freboldite (cobalt monoselenide) (CoSe) | DFT-r2SCAN | vibrational entropy (50 K) 6.4 J/(mol K) | vibrational entropy (100 K) 23.4 J/(mol K) | vibrational entropy (200 K) 51.4 J/(mol K) | vibrational entropy (298 K) 69.8 J/(mol K) | vibrational entropy (600 K) 103.8 J/(mol K) | vibrational entropy (1000 K) 129.2 J/(mol K)
monoclinic YCuSnSe3 [P21/m, no. 11] | DFT-r2SCAN | vibrational entropy (50 K) 40.8 J/(mol K) | vibrational entropy (100 K) 104.4 J/(mol K) | vibrational entropy (200 K) 193.8 J/(mol K) | vibrational entropy (298 K) 250.8 J/(mol K) | vibrational entropy (600 K) 353.4 J/(mol K) | vibrational entropy (1000 K) 429.6 J/(mol K)
monoclinic Na5UO6 [C2/m, no. 12] | DFT-r2SCAN | vibrational entropy (50 K) 19 J/(mol K) | vibrational entropy (100 K) 71 J/(mol K) | vibrational entropy (200 K) 188 J/(mol K) | vibrational entropy (298 K) 283 J/(mol K) | vibrational entropy (600 K) 475 J/(mol K) | vibrational entropy (1000 K) 624 J/(mol K)
cubic Cd3Al2Si3O12 [Ia-3d, no. 230] | DFT-r2SCAN | vibrational entropy (50 K) 16 J/(mol K) | vibrational entropy (100 K) 66 J/(mol K) | vibrational entropy (200 K) 192 J/(mol K) | vibrational entropy (298 K) 310 J/(mol K) | vibrational entropy (600 K) 588 J/(mol K) | vibrational entropy (1000 K) 824 J/(mol K)
orthorhombic CaMnSiO4 [Pnma, no. 62] | r²SCAN+U | vibrational entropy (50 K) 5.6 J/(mol K) | vibrational entropy (100 K) 28.0 J/(mol K) | vibrational entropy (200 K) 79.8 J/(mol K) | vibrational entropy (298 K) 125.3 J/(mol K) | vibrational entropy (600 K) 225.4 J/(mol K) | vibrational entropy (1000 K) 309.4 J/(mol K)
tetragonal Ba2TbNbO6 [I4/m, no. 87] | DFT-r2SCAN | vibrational entropy (50 K) 28 J/(mol K) | vibrational entropy (100 K) 87 J/(mol K) | vibrational entropy (200 K) 190 J/(mol K) | vibrational entropy (298 K) 268 J/(mol K) | vibrational entropy (600 K) 425 J/(mol K) | vibrational entropy (1000 K) 549 J/(mol K)
tetragonal manganese(IV) oxide (MnO2) [P42/m, no. 84] | r²SCAN+U | vibrational entropy (50 K) 1.5 J/(mol K) | vibrational entropy (100 K) 6.0 J/(mol K) | vibrational entropy (200 K) 21.9 J/(mol K) | vibrational entropy (298 K) 39.0 J/(mol K) | vibrational entropy (600 K) 81.3 J/(mol K) | vibrational entropy (1000 K) 117.0 J/(mol K) [lab value: MnO2 (pyrolusite, β, P42/mnm): standard entropy 53.05 J/(mol K)]
triclinic Ca2(Se2O5)(SeO3) [P-1, no. 2] | DFT-r2SCAN | vibrational entropy (50 K) 26 J/(mol K) | vibrational entropy (100 K) 84 J/(mol K) | vibrational entropy (200 K) 199 J/(mol K) | vibrational entropy (298 K) 290 J/(mol K) | vibrational entropy (600 K) 485 J/(mol K) | vibrational entropy (1000 K) 642 J/(mol K)
tetragonal Sr2GaNbO6 [I4/m, no. 87] | DFT-r2SCAN | vibrational entropy (50 K) 14 J/(mol K) | vibrational entropy (100 K) 57 J/(mol K) | vibrational entropy (200 K) 147 J/(mol K) | vibrational entropy (298 K) 220 J/(mol K) | vibrational entropy (600 K) 373 J/(mol K) | vibrational entropy (1000 K) 495 J/(mol K)
monoclinic Ca4Hf4O11 [Pm, no. 6] | DFT-r2SCAN | vibrational entropy (50 K) 28 J/(mol K) | vibrational entropy (100 K) 112 J/(mol K) | vibrational entropy (200 K) 285 J/(mol K) | vibrational entropy (298 K) 428 J/(mol K) | vibrational entropy (600 K) 722 J/(mol K) | vibrational entropy (1000 K) 954 J/(mol K)
triclinic diantimony trisulfide (Sb2S3) [P-1, no. 2] | r²SCAN+rVV10 | vibrational entropy (50 K) 33.0 J/(mol K) | vibrational entropy (100 K) 74.5 J/(mol K) | vibrational entropy (200 K) 138.0 J/(mol K) | vibrational entropy (298 K) 182.0 J/(mol K) | vibrational entropy (600 K) 265.5 J/(mol K) | vibrational entropy (1000 K) 328.5 J/(mol K) [lab value: Sb2S3 (Pnma): standard entropy 182 J/(mol K) (298.15 K, evaluated compilation)]
MgCdS2 [Cm] | DFT-r2SCAN | vibrational entropy (50 K) 16.8 J/(mol K) | vibrational entropy (100 K) 42.8 J/(mol K) | vibrational entropy (200 K) 89.2 J/(mol K) | vibrational entropy (298 K) 123.2 J/(mol K) | vibrational entropy (600 K) 189.2 J/(mol K) | vibrational entropy (1000 K) 239.2 J/(mol K)